Formation energy, by material and method

Na2B2O4(OH)4·6H2O (P-1): calculated: r²SCAN+rVV10 -1.313 eV/atom; MACE-MPA-0+D3(BJ) (machine-learned potential) -1.434 eV/atom; PBE+D3(BJ) -1.281 eV/atom | measured: -2114.2 kJ/mol for NaBO3(H2O)4, or -1.289 eV/atom (formation enthalpy, 298 K); -504.8 kcal/mol for NaBO3(H2O)4, or -1.288 eV/atom (formation enthalpy, 298 K)
CsSCN (Pnma): calculated: DFT (r2SCAN) -0.563 eV/atom; DFT-PBE -0.455 eV/atom; DFT (LDA) -0.491 eV/atom; hybrid DFT (HSE06) -0.464 eV/atom; DFT-PBEsol -0.47 eV/atom | measured: -50 kcal/mol, or -0.542 eV/atom (formation enthalpy, 298 K, thiocyanate)
anhydrite II (CaSO4): calculated: DFT (LDA) -2.537 eV/atom; DFT-PBE -2.126 eV/atom; r²SCAN0 -2.44 eV/atom; DFT (r2SCAN) -2.392 eV/atom; hybrid DFT (HSE06) -2.294 eV/atom | measured: -1434 kJ/mol, or -2.477 eV/atom (formation enthalpy, high-temperature oxide melt solution calorimetry)
ordered inverse spinel Mn2TiO4: calculated: r²SCANh -2.647 eV/atom; hybrid DFT (HSE06) -2.516 eV/atom; r²SCAN+U -2.592 eV/atom; DFT (r2SCAN) -2.556 eV/atom | measured: -1750 kJ/mol, or -2.5911 eV/atom (formation enthalpy, tetragonal, 298 K)
Pd3Pb (Pm-3m): calculated: DFT (LDA) -0.307 eV/atom; DFT-PBEsol -0.304 eV/atom; DFT-PBE -0.284 eV/atom; hybrid DFT (HSE06) -0.45 eV/atom; revPBE -0.277 eV/atom | measured: -118 kJ/mol, or -0.307 eV per atom (formation enthalpy, by direct synthesis calorimetry); -118.4 kJ/mol, or -0.3068 eV/atom (formation enthalpy, high-temperature direct synthesis calorimetry)
PtS (P42/mmc): calculated: DFT-PBE -0.432 eV/atom; PET-MAD-S 1.6 (machine-learned potential) -0.568 eV/atom; PBE+D3 -0.424 eV/atom; hybrid DFT (HSE06) -0.624 eV/atom; DFT-PBEsol -0.462 eV/atom | measured: -81.6 kJ/mol, or -0.423 eV/atom (formation enthalpy, cooperite); -19.86 kcal/mol, or -0.4306 eV/atom (formation enthalpy, 298 K)
TiCo (Pm-3m): calculated: DFT-PBEsol -0.412 eV/atom; WC -0.423 eV/atom; DFT-PBE -0.388 eV/atom; DFT (r2SCAN) -0.434 eV/atom; MACE-MPA-0 (machine-learned potential) -0.385 eV/atom | measured: -82.6 kJ/mol, or -0.428 eV/atom (formation enthalpy, 298 K, direct synthesis calorimetry)
orthorhombic Fe2N: calculated: DFT-PBEsol -0.17 eV/atom; DFT (r2SCAN) -0.004 eV/atom; PET-OMat-S (machine-learned potential) -0.09 eV/atom | measured: -3.8 kJ/mol, or -0.0131 eV/atom (formation enthalpy, orthorhombic, 298 K); -0.9 kcal/mol, or -0.013 eV/atom (formation enthalpy, ζ orthorhombic); -34.01 kJ/mol, or -0.1175 eV/atom (formation enthalpy, powder, 298 K, oxide-melt solution calorimetry)
Rb2CO3 (P21/c): calculated: rev-vdW-DF2 -1.859 eV/atom; hybrid DFT (HSE06) -1.787 eV/atom; DFT (LDA) -2.007 eV/atom; PBE+D3 -1.818 eV/atom; DFT (r2SCAN) -1.885 eV/atom | measured: -1179 kJ/mol, or -2.037 eV/atom (formation enthalpy, 298 K); -1136 kJ/mol, or -1.9623 eV/atom (formation enthalpy, 298 K); -269.6 kcal/mol, or -1.949 eV/atom (formation enthalpy, 298 K); -269 kcal/mol, or -1.94 eV/atom (formation enthalpy, single crystal, 298 K)
UNi2 (P63/mmc): calculated: DFT-PBE -0.25 eV/atom; DFT-PBEsol -0.22 eV/atom; SevenNet-0 (machine-learned potential) -0.27 eV/atom; DFT (r2SCAN) -0.235 eV/atom | measured: -113.7 kJ/mol, or -0.3927 eV/atom (formation enthalpy, 295 K, solution calorimetry in liquid aluminium)
CsCl-type MgHg: calculated: r²SCAN+rVV10 -0.238 eV/atom; DFT (r2SCAN) -0.225 eV/atom; DFT-PBE -0.234 eV/atom | measured: -56.3 kJ/mol for MgHg, or -0.292 eV/atom (formation enthalpy, 298 K, Knudsen effusion mass spectrometry)
Ca3(BO3)2 (R-3c): calculated: r²SCANh -3.161 eV/atom; DFT (r2SCAN) -3.146 eV/atom; r²SCAN+rVV10 -3.195 eV/atom; PBE0 -3.01 eV/atom; r²SCAN0 -3.18 eV/atom | measured: -3429.1 kJ/mol, or -3.2309 eV/atom (formation enthalpy, 298 K); -3420 kJ/mol, or -3.222 eV/atom (formation enthalpy, 298 K); -3424.6 kJ/mol, or -3.2267 eV/atom (formation enthalpy, 298 K); -3421.3 kJ/mol, or -3.2235 eV/atom (formation enthalpy, 298 K)
ScPO4·2H2O (P21/c): calculated: DFT (r2SCAN) -2.101 eV/atom; r²SCAN+rVV10 -2.133 eV/atom | measured: -2421 kJ/mol for ScPO4(H2O)2, or -2.091 eV/atom (formation enthalpy, 298 K)
delafossite CuFeO2 (R-3m): calculated: hybrid DFT (HSE06) -1.279 eV/atom; r²SCANh -1.332 eV/atom; DFT-PBE -0.903 eV/atom; DFT (r2SCAN) -1.216 eV/atom; BLYP -1.046 eV/atom | measured: -512.9 kJ/mol, or -1.329 eV/atom (formation enthalpy, 298 K); -127.3 kcal/mol, or -1.38 eV/atom (formation enthalpy, single crystal, 298 K); -122.5 kcal/mol, or -1.328 eV/atom (formation enthalpy, 298 K)
ε-TiH2: calculated: DFT-PBE -0.494 eV/atom; rev-vdW-DF2 -0.526 eV/atom; DFT-PBEsol -0.596 eV/atom; SevenNet-l3i5 (machine-learned potential) -0.49 eV/atom; DFT (r2SCAN) -0.544 eV/atom | measured: -144 kJ/mol, or -0.499 eV per atom (formation enthalpy, the most negative of five values that differ by 15%); -144.3 kJ/mol, or -0.4985 eV/atom (formation enthalpy, 298.15 K)
PrFeO3 (Pnma): calculated: hybrid DFT (HSE06) -2.668 eV/atom; PBE+U -2.808 eV/atom; r²SCAN+U -2.783 eV/atom | measured: -1365 kJ/mol, or -2.829 eV/atom (formation enthalpy, compiled experimental thermochemistry)